How well do first-principles methods describe tetragonal perovskite PbTiO3?

C33
- calculated, PET-OMAD-S (machine-learned potential): 48.43 GPa
- calculated, MACE-MPA-0 (machine-learned potential): 73.02 GPa
- calculated, PBE+U: 38.42 GPa
- calculated, LDA: 79.11 GPa
- calculated, PET-MAD-S 1.6+D3(BJ) (machine-learned potential): 54.31 GPa
- calculated, PBEsol: 51.5 GPa
- calculated, PBE: 45.25 GPa
- calculated, rev-vdW-DF2: 51.64 GPa
- calculated, r2SCAN: 41.63 GPa
- expt.: 105 GPa (single crystal, Brillouin scattering)
- expt.: 70 GPa (single crystal, Brillouin scattering)
- expt.: 66 GPa (tetragonal)

C11
- calculated, MACE-MPA-0 (machine-learned potential): 164.3 GPa
- calculated, LDA: 278 GPa
- calculated, PET-OMAD-S (machine-learned potential): 228.6 GPa
- calculated, PBEsol: 249.8 GPa
- calculated, PBE: 174.8 GPa
- calculated, PBE+U: 178.4 GPa
- calculated, rev-vdW-DF2: 244.2 GPa
- calculated, PET-MAD-S 1.6+D3(BJ) (machine-learned potential): 238.5 GPa
- calculated, r2SCAN: 220 GPa
- expt.: 235 GPa (single crystal, Brillouin scattering)

Debye temperature
- calculated, r2SCAN: 327.7 K
- calculated, MACE-MPA-0 (machine-learned potential): 331.7 K
- calculated, PET-MAD-S 1.6+D3(BJ) (machine-learned potential): 352.3 K
- calculated, LDA: 383.5 K
- calculated, PBE+U: 314.5 K
- calculated, PBE: 316.9 K
- calculated, PBEsol: 343.8 K
- calculated, rev-vdW-DF2: 348.3 K
- calculated, PET-OMAD-S (machine-learned potential): 329.3 K
- expt.: 337 K (polycrystal, calorimetric, specific heat)

Heat capacity at 300 K
- calculated, r2SCAN: 100.6 J/(K mol PbTiO3)
- calculated, PET-OMAD-S (machine-learned potential): 102.8 J/(K mol PbTiO3)
- calculated, PBEsol: 101.8 J/(K mol PbTiO3)
- expt.: 104.4 J/(mol K) (heat capacity, 298 K)
- expt.: 106 J/(mol K) (heat capacity, single crystal, 298 K, DSC over 298-1273 K)

C66
- calculated, r2SCAN: 103 GPa
- expt.: 104 GPa (tetragonal)
- expt.: 97 GPa (single crystal, Brillouin scattering)

Highest zone-center phonon (calculated without LO-TO splitting)
- calculated, PET-OMat-S+D3(BJ) (machine-learned potential): 666.5 cm⁻¹
- calculated, LDA: 624.1 cm⁻¹
- calculated, r²SCAN+rVV10: 677 cm⁻¹
- calculated, HSE06: 800 cm⁻¹
- calculated, SevenNet-l3i5+D3(BJ) (machine-learned potential): 653.5 cm⁻¹
- calculated, PET-OMat-S (machine-learned potential): 753.8 cm⁻¹
- calculated, PET-OMAD-S (machine-learned potential): 646.5 cm⁻¹
- calculated, optB88-vdW: 620.1 cm⁻¹
- calculated, PBEsol: 653.4 cm⁻¹
- calculated, PET-MAD-S 1.6 (machine-learned potential): 703.3 cm⁻¹
- calculated, MACE-MPA-0+D3(BJ) (machine-learned potential): 713 cm⁻¹
- calculated, r2SCAN: 741.4 cm⁻¹
- calculated, WC: 581.5 cm⁻¹
- calculated, PBE: 749.5 cm⁻¹
- expt.: 626.8 cm⁻¹ (tetragonal perovskite, ceramic, 300 K, unpolarised Raman)
- expt.: 794 cm⁻¹ (tetragonal, single crystal, A1(LO3) mode, Raman)